Calculated properties

Calculations on Zn2OS in No. 122 with LDA (remark: doubtful: it includes the strain energy of another functional's geometry) yield a formation energy from the elements of -1.2 eV per atom.

Calculations on Y3Al5O12 garnet with HSE06 yield a formation energy from the elements of -3.4 eV per atom. In experiments on Y3Al5O12 (Ia-3d), the formation enthalpy is -7177 kJ/mol, or -3.719 eV/atom (298 K, calorimetry).

With rev-vdW-DF2, we obtain for AuHO in No. 2 a formation energy from the elements of 0.2 eV per atom.

With PET-OMat-S (machine-learned potential), we obtain for Fe4Ni3 in R3m a formation energy from the elements of 0.0 eV per atom.

With r2SCAN, we obtain for Ta3Mo2Mn in Cmmm a formation energy from the elements of -0.1 eV per atom.

With vdW-DF2, we obtain for La2GaSn2Ge in P-6m2 (remark: doubtful: it includes the strain energy of another functional's geometry) a formation energy from the elements of -0.3 eV per atom.

Calculations on Ti3OsIr in No. 107 (no spin) with r2SCAN yield a formation energy from the elements of -0.8 eV per atom.

Calculations on RbSc2B2O2 in No. 164 with r2SCAN yield a formation energy from the elements of -1.9 eV per atom.

Calculations on Y2Sc4Al3N3 in No. 15 with r2SCAN yield a formation energy from the elements of -1.3 eV per atom.

With r2SCAN, we obtain for TaPd6In in No. 123 a formation energy from the elements of -0.5 eV per atom.

Calculations on HfTiIr2Cu2Ga2 in No. 115 with LDA (remark: doubtful: it includes the strain energy of another functional's geometry) yield a formation energy from the elements of -0.5 eV per atom.

Calculations on Gd2Mo2O7 in I41/a with r²SCAN+U yield a formation energy from the elements of -2.9 eV per atom.

Calculations on Sb2TeI in No. 166 with r²SCAN+rVV10 yield a formation energy from the elements of -0.2 eV per atom.

With r2SCAN, we obtain for Ag6ZnAl in No. 187 a formation energy from the elements of 0.0 eV per atom.

With r2SCAN, we obtain for ScMnRu2C in No. 123 a formation energy from the elements of -0.3 eV per atom.

With r²SCAN+rVV10, we obtain for YZn3GaBi4 in No. 1 a formation energy from the elements of -0.2 eV per atom.